Calculated properties

## In3SnBi (P2_1/m)
r²SCAN+rVV10 results
remark: metallic, and in good metals electrons carry most of the heat
bulk over shear modulus: 2.29
longitudinal sound speed: 3.10 km/s
transverse sound speed: 1.63 km/s
mean sound speed: 1.82 km/s
Debye temperature: 180 K
minimum lattice thermal conductivity: 0.39 W/(m K)

## CaMnIn2Cl6 (R-3)
HSE06 hybrid DFT results
sizes of the largest moments within atomic spheres (Mn): 4.49 μB

## MgGeO3 (P63/mmc)
r2SCAN meta-GGA results
formation energy: -2.17 eV/atom
experiment: MgGeO3 (phase not stated): formation enthalpy -1208.3 kJ/mol (298 K)

## Na2PaCl6 (P4_2/mnm)
r²SCAN+rVV10 results
field gradient Vzz (Na): 0.098 ×10²¹ V/m²
field gradient's asymmetry (Na): 0.25
quadrupole coupling size (Na): 0.246 MHz
highest NQR line (Na): 0.124 MHz

## ordered VBr1.5Cl0.5 (C2/m)
r²SCAN+U+rVV10 shifted to the HSE06 gap results
refractive index at 589 nm (perpendicular to the bc plane): 1.93
refractive index at 589 nm (along c): 2.00
refractive index at 589 nm (along b): 2.00

## C14H18Br4GeN2 (C2/m)
r²SCAN+rVV10 results
volume: 11.2 Å³/atom
experiment: volume 11.66 Å³/atom (173 K, diffraction)

## Ge–AlAs0.6875P0.3125 heterointerface, coherently strained to (110)-oriented GaAs
HSE06 + spin-orbit coupling results
remark: this method failed a lab check: barrier for electrons
electron barrier from the first layer into the second: -0.0850 eV

## La8RuAg2 (C2/m)
r2SCAN meta-GGA results
plasma frequency: 2.39 eV
rms Fermi velocity: 2.57 ×10⁵ m/s
resistivity times mean free path: 24.1 ×10⁻¹⁶ Ω m²
lowest plasma frequency: 1.96 eV
highest plasma frequency: 2.59 eV
resistivity times mean free path along best axis: 20.5 ×10⁻¹⁶ Ω m²

## Ag2Au2Ga (Cmcm)
r2SCAN meta-GGA results
resistivity times mean free path along worst axis: 12.3 ×10⁻¹⁶ Ω m²

## ordered Mg0.5Zn0.5Se (P-4m2)
LAK results
calculated band gap: 2.75 eV

## Hf3Zn2Al4 (C2/m)
r2SCAN meta-GGA results
bulk modulus: 123 GPa

## SrVO(PO4) (C2/c)
r²SCAN+U results
mean spins with what they induce (V): 2 μB